Simulation summary

D019 Ir3Mo, ε_[1-100] = +3%, uniaxial by PET-OMAD-S (machine-learned potential) -> volume per atom 14 A^3/atom; vs experimental value: unstrained Ir3Mo (P63/mmc): volume 14.29 Å³/atom (diffraction)
triclinic C16H12Br2F2S2 [#2] by r²SCAN+rVV10 -> calculated smallest direct gap 3.17 eV